DFT results

In experiments on NbAlO4 (C2/m), the heat capacity is 98.88 J/(mol K) (polycrystal, 273 K, DSC). We ran r2SCAN meta-GGA on NbAlO4 (I4_1md) and found that its isochoric heat capacity CV at T = 50 K is 9.0 J/(mol K), its isochoric heat capacity CV at T = 100 K is 32.4 J/(mol K), its isochoric heat capacity CV at T = 200 K is 79.2 J/(mol K), its isochoric heat capacity CV at T = 298 K is 106.2 J/(mol K), its isochoric heat capacity CV at T = 600 K is 135.6 J/(mol K) and its isochoric heat capacity CV at T = 1000 K is 144.6 J/(mol K).

We ran r2SCAN meta-GGA on Sc6CSe2 (P2_1/c) and found that its energy above hull (E_hull) is 56 meV per atom, its cohesive energy per atom is 5.07 eV atom⁻¹, its DOS at the Fermi level is 0.85 per eV per atom, its bare linear specific-heat coefficient γb is 18.09 mJ/(mol K²) and its theoretical density is 4.13 g cm⁻³.

We ran r2SCAN meta-GGA on Mo5Nb3 (Imm2) and found that its energy above hull (E_hull) is 14 meV per atom, its cohesive energy per atom is 6.04 eV atom⁻¹, its DOS at the Fermi level is 0.49 per eV per atom, its bare linear specific-heat coefficient γb is 9.28 mJ/(mol K²) and its theoretical density is 9.59 g cm⁻³.

We ran PBEsol+DMFT at 600 K with a fixed double counting on TiCN2 (R-3m) (double counting: fixed, bands: pbesol, kelvin: 600) and found that its smaller of the magnetic-ion shares of the valence and conduction band edge states in DMFT, taken as 0 when no gap exists or a wide band sets it is 0.00 % and its electronic heat capacity coefficient by DMFT is 5.2 mJ/(mol K²).

We ran r2SCAN meta-GGA on Zn2RhSr (R-3m) and found that its energy above hull (E_hull) is 17 meV per atom, its cohesive energy per atom is 2.94 eV atom⁻¹, its DOS at the Fermi level is 0.42 per eV per atom, its bare linear specific-heat coefficient γb is 3.92 mJ/(mol K²) and its theoretical density is 6.15 g cm⁻³.

When Al6NiBa (P4/mmm) is calculated with r2SCAN meta-GGA, the energy above hull (E_hull) is 68 meV per atom, the cohesive energy per atom is 3.84 eV atom⁻¹, the DOS at the Fermi level is 0.26 per eV per atom, the bare linear specific-heat coefficient γb is 4.96 mJ/(mol K²) and the theoretical density is 3.75 g cm⁻³.

We ran r2SCAN meta-GGA on GaIn2Pd4Y (R-3m) and found that its energy above hull (E_hull) is 72 meV per atom, its cohesive energy per atom is 4.21 eV atom⁻¹, its DOS at the Fermi level is 0.41 per eV per atom, its bare linear specific-heat coefficient γb is 7.68 mJ/(mol K²) and its theoretical density is 9.48 g cm⁻³.

We ran r2SCAN meta-GGA on Mo2CoIr5 (Amm2) and found that its energy above hull (E_hull) is 21 meV per atom, its cohesive energy per atom is 6.75 eV atom⁻¹, its DOS at the Fermi level is 0.64 per eV per atom, its bare linear specific-heat coefficient γb is 12.00 mJ/(mol K²), its theoretical density is 17.91 g cm⁻³ and its formation energy per atom including spin-orbit coupling is -0.293 eV atom⁻¹.